Simulation summary

compound  symmetry  case  functional  remark  result  experimental value
C7 V8  P4_332  at a temperature of 300 K  r²SCAN  -  third- to second-order force ratio F_3/F_2 in percent at classical thermal displacements 11; percentage contribution of four-phonon processes to the scattering of heat-carrying phonons 1  -
antiperovskite Mg3BiN  -  H in an interstitial position (H_i), at the allowed chemical potentials that minimize its formation energy  r2SCAN with HSE06 band edges  -  E_form at the VBM (q = +1) 0.80 eV; E_form at the VBM (q = 0) 2.06 eV; E_form at the VBM (q = -1) 3.44 eV  -
Rb4AuCl3  Cmmm  -  GGA-PBEsol  -  low-frequency dielectric constant 6  -
Au2 Mg3 Pt1 Y3  P-62m  -  r²SCAN  -  single-crystal elastic constant C11 105 GPa; single-crystal elastic constant C12 63.9 GPa; single-crystal elastic constant C13 73.3 GPa; single-crystal elastic constant C33 93.5 GPa; single-crystal elastic constant C44 34.4 GPa  -
Al1 Ga2 La1 Pt1  Imm2  (100) surface, slab thickness = 8.5 Å  HSE  doubtful: it includes the strain energy of another functional's geometry  γ_surf 1.3 J/m^2  -
Br2 Hg1 O2 Pb2  C2/m  -  r2SCAN+rVV10  -  E_above_hull 0.0 meV per atom; cohesive energy per atom 3.29 eV per atom; ρ_calc 8.33 g/cm³; E_form (SOC) -0.975 eV per atom  -
CaPbSiO5  C2/c  -  r²SCAN  -  average volume of calcium atoms by Bader partitioning 12.5 Å^3; average volume of lead atoms by Bader partitioning 13.3 Å^3; average volume of silicon atoms by Bader partitioning 2.9 Å^3; average volume of oxygen atoms by Bader partitioning 15.1 Å^3  -
Fe1 Li4 Ni3 O16 P4  Pm  -  r2SCAN+U  -  splitting between the top valence band and the next same-spin band 1.74 eV; separation of the valence-band edges of the two spin channels 1.27 eV  -
C6H10Cl6O2  P2_1/c  -  r2SCAN+rVV10  -  principal component of the electric field gradient at the oxygen site -18.5 ×10²¹ V/m²; O quadrupolar asymmetry parameter η_Q 0.85; O NQCC (absolute value) 11.5 MHz; highest-frequency O NQR line 3.11 MHz  -
Sr2Zr7O16  R-3  temperature: 300, mass of: Sr, mass: 137.3  Boltzmann equation in r2SCAN, with Sr's mass set to 137.3  -  coherence fraction κ_C/(κ_P + κ_C) at 300 K from r2SCAN BTE calculations with one element's mass modified 14.00 %; r2SCAN BTE 4ph share of heat-carrying phonon scattering at T = 300 K with mass substitution on one element 4.0 %; κ-weighted median phonon MFP at 300 K with mass substitution on one element (Boltzmann transport, r2SCAN meta-GGA) 40.8 nm; κ_ph,a (300 K, r2SCAN BTE, modified mass for one atomic species) 4.67 W/mK; b-axis lattice thermal conductivity at 300 K (BTE, r2SCAN) with the atomic mass of one element changed 4.67 W/mK; r²SCAN Boltzmann transport lattice thermal conductivity κ_lat along c at 300 K with an artificial mass for one element 5.42 W/mK  -
H6 Na3 Rh1  Pnma  -  r²SCAN  -  electron effective mass along b 0.43 m_0; m_e* along a 0.61 m_0; electron effective mass along c 1.2 m_0  -
Br2 La1 S2 Sb1  P2_1/c  N atom occupying a S lattice site (NS), Wyckoff position 4e at (0.16, 0.67, 0.8)  HSE  further charges may be stable  (+1/−1) thermodynamic transition level above the valence band edge 0.74 eV; (+1/−1) thermodynamic transition level below the conduction band edge 2.25 eV  -
carlfriesite (CaTe3O8)  -  C atom occupying an O lattice site (CO), Wyckoff site 8f, x = 0.1, y = 0.24, z = 0.12  r2SCAN with HSE06 band edges  -  (+4/+2) thermodynamic transition level above the valence band edge 1.09 eV; (+4/+2) thermodynamic transition level below the conduction band edge 2.61 eV  -
Mo19 Si5  Pmmm  -  r²SCAN  -  theoretical band-gap energy 0.0 eV  -
S1 Se4 Zn5  R3m  -  r²SCAN  -  powder d_eff 16.5 pm/V; d_max for E(2ω) ∥ E(ω) 23.4 pm/V; Miller's delta 0.117 pm/V  -
Mo2SBr2  Cmcm  -  HSE  -  theoretical E_g^dir 1.79 eV; theoretical SOC-corrected band gap 1.79 eV  band gap = 1.64 eV (single crystal, 298 K, cleaved surface, p-type, scanning tunneling spectroscopy)
Mg2GdPd  I4/mmm  -  GGA-PBEsol  -  net magnetization 0.0 μB per atom  -
Au(100)/Nb3B4(001) interface  -  -  r2SCAN+rVV10  -  W_sep 3.48 J/m^2; shortest interfacial contact distance 2.68 angstrom; work function of Au minus that of Nb3B4 1.15 eV  -
Bi1 Pd1 Sb1  F-43m  -  r2SCAN+rVV10  -  rigidity modulus 21.3 GPa; Young's modulus 59.3 GPa; Poisson ratio 0.39; ρ_calc 9.79 g/cm³; bulk modulus 92.5 GPa; elastic anisotropy (universal index) 1.1  -
Fe1 N3 Sr3  Cmcm  -  r2SCAN+SOC  -  orbital magnetic moment of iron with spins along [0 −0.02 1] -0.022 μ_B  -
vanadium(III) oxychloride  Pmmn  -  r2SCAN+U+rVV10 shifted to the HSE06 gap  -  refractive index extrapolated to infinite wavelength 1.98; ε_∞ 3.93; optical constant n at 589 nm 2.04; birefringence Δn at long wavelengths 0.081; 589 nm birefringence 0.092; ν_d 23  -
Ga7 In1 Sb8  F-43m  -  r2SCAN+rVV10  -  atomic volume 29 Å³ per atom  -
wurtzite gallium nitride  P6_3mc  (10-10) biaxial strain, ε = -1%  TM  doubtful: the cell isn't fully relaxed  atomic volume 11 Å³ per atom  unstrained GaN (P63mc): volume = 11.52 Å³/atom (diffraction)
In1 S6 Sr5  C2/m  -  r2SCAN+rVV10  -  average volume of strontium atoms by Bader partitioning 18.7 Å^3; average volume of indium atoms by Bader partitioning 21.8 Å^3; average volume of sulfur atoms by Bader partitioning 34.0 Å^3  -